crystal  space group  system  method  remark  net magnetic moment [μB/atom]  observed
Co2NiPd  #129  -  DFT (r2SCAN)  -  1.22  -
Cs2MnI2Br4  #139  -  r2SCAN+U+rVV10  -  0.33  -
A-type gadolinia  -  [1-100]–[0001] shear strain: +1.12%  DFT (r2SCAN)  -  2.80  -
YMnCrO6  #163  -  r2SCAN+U  -  0.44  -
NiCu  #221  -  mBEEF  -  0.17  -
HfNiAl  #74  -  DFT (r2SCAN)  -  0.00  -
CuZn2Ga  Pmm2  -  r2SCAN+rVV10  -  0.00  -
U2RuC2  I4/mmm  -  DFT (r2SCAN)  -  0.00  -
K7N12Cl  #148  -  DFT (r2SCAN)  -  0.30  -
CoOs(NH3)6(SCN)6  #2  -  r2SCAN+rVV10  -  0.00  -
MnFe2In  #123  -  HISS  doubtful: it relaxed to a cell whose proportions differ from the given one's by over 8%  2.51  -
VSb3O7  #2  -  r2SCAN+rVV10  -  0.00  -
NdSiC6  P6/mmm  -  r2SCAN+D4  4f moments left out  0.00  -
titanium oxybromide (TiOBr)  #59  -  HSEsol  in its own antiferromagnetic order  0.00  -
Y2Mn3P4  P-3m1  -  r2SCAN+rVV10  -  0.00  -
YZrPd6  #123  -  DFT (r2SCAN)  -  0.00  -
Co3Al2B2  #65  -  DFT (r2SCAN)  -  0.32  -
CoCu6Ga3  #123  -  DFT (r2SCAN)  -  0.08  -
V5O6  #151  -  DFT (r2SCAN)  -  0.00  -
MnSnGeO6  P312  -  r2SCAN+U  -  0.00  -
VFe3  #139  -  N12  doubtful  1.29  -
NiCo2F6  P42/mnm  -  r2SCAN+U  -  0.00  -
Ir2O2F3  -  (001) thin film, thickness ≈ 11 Å, indices referred to the ordered cell, Cl substituted for the outermost F  GAM  -  0.12  -
FePd2Au  #123  parallel spins  DFT (LDA)  -  0.87  -
Heusler CeAu2In  -  -  DFT (r2SCAN)  -  0.00  -
IrCo2Ni  #187  (11-20) surface plane, thickness t = 3.9 Å  r2SCAN+rVV10  -  1.51  -
Sr2InAlO5  #46  -  DFT (r2SCAN)  -  0.00  -
Mn2GeSe5  #156  -  r2SCAN+rVV10  the magnetic order is undecided  0.79  -
NiCr3(PO4)4  Pm  -  r2SCAN+U  -  0.00  -
YHfGe2N5  #26  -  DFT (r2SCAN)  -  0.00  -
U2TcN2  I4/mmm  -  DFT (r2SCAN)  -  0.59  -
manganese aluminum germanide (MnAlGe)  #99  -  DFT (r2SCAN)  -  0.77  MnAlGe (P4/nmm): net moment = 0.567 μB/atom (extrapolated to 0 K, by magnetisation measurements, on a single crystal)